Calculated properties

According to r2SCAN, ordered ZnTe0.2Se0.8 (space group R3m, No. 160) (remark: signs depend on the cell's orientation) has an ions' part of the Pockels coefficient (r33) of -0.06 pm/V, an ions' part of the Pockels coefficient (r22) of 0.16 pm/V, an ions' part of the Pockels coefficient (r13) of 0.12 pm/V and an ions' part of the Pockels coefficient (r51) of 0.10 pm/V.

At the r2SCAN level, CuAu2 (space group C2/m, No. 12) shows a unscreened plasma energy of free electrons of 8.03 eV, a least unscreened plasma energy over polarisations of 7.68 eV, a plasmonic quality −ε1/ε2 at 633 nm of 1.4, a sunlight absorbed by an opaque piece of 22 %, a daylight through a 10 nm film of 43 % and a width of hyperbolic range of 0.00 eV.

At the PBEsol level, LaNiCu2 (space group R3m) shows a resistivity at 300 K of 24.6 μΩ cm.

At the r2SCAN+rVV10 level, ordered BaTe0.75S0.25 (space group Pmmm, No. 47) shows a rms displacement at 298 K (Ba, a) of 0.113 Å, a rms displacement at 298 K (Ba, b) of 0.130 Å, a rms displacement at 298 K (Ba, c) of 0.112 Å, a rms displacement at 298 K (Te, a) of 0.111 Å, a rms displacement at 298 K (Te, b) of 0.109 Å and a rms displacement at 298 K (Te, c) of 0.110 Å.

At the r2SCAN level, La2NiP2 (space group P63/mmc, No. 194) shows an interband ε2 (0.5 eV) of 4.0, an interband ε2 (0.75 eV) of 6.5, an interband ε2 (1 eV) of 17, an interband ε2 (1.25 eV) of 12, an interband ε2 (1.5 eV) of 12 and an interband ε2 (2 eV) of 17.

According to HSE06 with spin–orbit coupling, CoAuS2 (space group P63/mmc, No. 194) has a undoped Seebeck coefficient with scattering by density of states (600 K) of 774 μV/K and a undoped Seebeck coefficient with scattering by density of states (900 K) of 511 μV/K.

As measured, Cu2HgI4 (I-42m) has a band gap of 1.96 eV (film, optical measurement). At the HSE06 level, Cu2HgI4 (space group P-42m, No. 111) shows a calculated least direct gap of 1.47 eV, a calculated band gap with spin-orbit coupling of 1.23 eV and a calculated least direct gap with spin-orbit coupling of 1.24 eV.

At the HSE06 level, RhBO3 (space group R-3c, No. 167) shows an electronic permittivity of 5.30, a refractive index of 2.30, a birefringence of 0.100, a reflectance below the gap of 0.156 and an electronic polarisability of 6.34 Å³ per formula unit.

According to HSE06, Nb2Ti2GeSi (space group P4mm) has a lowest optical phonon at the zone centre (negative if imaginary) of 93.71 cm⁻¹.

At the r2SCAN+rVV10 with HSE06 band edges level, F-43m InAs(110) deposited on Pnma BaCeO3(001) shows a valence offset (film less substrate) of 2.34 eV and a conduction offset (film less substrate) of -1.27 eV.

According to r2SCAN with spin–orbit coupling, Zr6CrAl2 (space group P-62m, No. 189) has an orbital moments (spins along [210], Cr) of -0.032 μB and an orbital moments (spins along b, Cr) of -0.033 μB.

At the r2SCAN with HSE06 band edges level, interstitial mercury in ordered Mg0.5Hg0.5O (space group R-3m, No. 166) (in equilibrium with the phases into which the crystal would decompose) shows a formation energy with Fermi level at valence band top (charge +2) of 1.39 eV, a formation energy with Fermi level at valence band top (charge +1) of 3.38 eV, a formation energy with Fermi level at valence band top (charge 0) of 5.67 eV, a formation energy with Fermi level at valence band top (charge -1) of 8.50 eV and a formation energy with Fermi level at valence band top (charge -2) of 11.98 eV.

According to r2SCAN+rVV10, La2InGaSe5 (space group Cmc21, No. 36) has a mean Bader basin volume (La) of 22.4 Å³, a mean Bader basin volume (In) of 29.3 Å³, a mean Bader basin volume (Ga) of 14.4 Å³ and a mean Bader basin volume (Se) of 32.9 Å³.

At the r2SCAN level, a carbon–calcium defect pair (C(N)–Ca(Ga)) in GaN shows a binding energy (positive if they attract) (C_N(0) + Ca_Ga(-1) → C_N–Ca_Ga(-1)) of 0.49 eV and a binding energy (positive if they attract) (C_N(-1) + Ca_Ga(-1) → C_N–Ca_Ga(-2)) of -1.32 eV.

At the r2SCAN+rVV10 level, AgPoBr4 (space group Cccm, No. 66) shows a mean Bader basin volume (Ag) of 19.9 Å³, a mean Bader basin volume (Po) of 24.7 Å³ and a mean Bader basin volume (Br) of 36.0 Å³.

At the r2SCAN level, a Li5SbSe(112) slab (space group I41md, No. 109) shows a surface energy of 0.40 J/m².

At the r2SCAN level, SrMgZnSn2 (space group P4/nmm, No. 129) shows a plasma frequency of 4.46 eV, a rms Fermi velocity of 9.45 ×10⁵ m/s, a resistivity times mean free path of 26.8 ×10⁻¹⁶ Ω m², a lowest plasma frequency of 1.23 eV, a highest plasma frequency of 5.39 eV and a resistivity times mean free path along best axis of 18.8 ×10⁻¹⁶ Ω m².

According to r2SCAN, SrPd2Zn3 (space group P6/mmm, No. 191) has an absorption of a small sphere in water (400 to 700 nm) of 32 μm²/μm³ and an absorption of a small sphere in water (700 to 1350 nm) of 4.6 μm²/μm³.

According to r2SCAN, a neutral lanthanum monovacancy in La2N2Te (space group C2/c, No. 15) (La-rich) has a defect formation energy of 4.48 eV.

According to r2SCAN+rVV10, Na2(OH)F (space group P21/m, No. 11) has an electron mass (at 10° from a) of 0.53 m_e, an electron mass (at 10° from the normal to the ab plane) of 0.54 m_e and an electron mass (along b) of 0.55 m_e.

According to r2SCAN, Pr2Fe2Si2C (space group C2/m, No. 12) has a states at the Fermi level per eV per atom of its element (Pr 5d) of 0.30, a states at the Fermi level per eV per atom of its element (Fe 3d) of 0.45, a states at the Fermi level per eV per atom of its element (Si 3p) of 0.13 and a states at the Fermi level per eV per atom of its element (C 2p) of 0.057.

According to HSE06, a sulfur atom occupying an oxygen site in amorphous Zr2Al2O7 (remark: this method failed its lab check; a learned potential made the glass) has a standard deviation over sites of the transition level above valence band (+2/+1) of 0.26 eV, a standard deviation over sites of the transition level above valence band (+1/0) of 0.11 eV and a standard deviation over sites of the transition level above valence band (+2/0) of 0.17 eV.

At the r2SCAN level, KLi3TiO4 (space group P-1, No. 2) shows a mean Bader basin volume (K) of 17.0 Å³, a mean Bader basin volume (Li) of 3.1 Å³, a mean Bader basin volume (Ti) of 8.2 Å³ and a mean Bader basin volume (O) of 17.7 Å³.

At the r2SCAN+rVV10 level, SrAu2Te2 (space group P-3m1, No. 164) (remark: may be too low, without LO-TO splitting) shows a highest phonon frequency of 170 cm-1.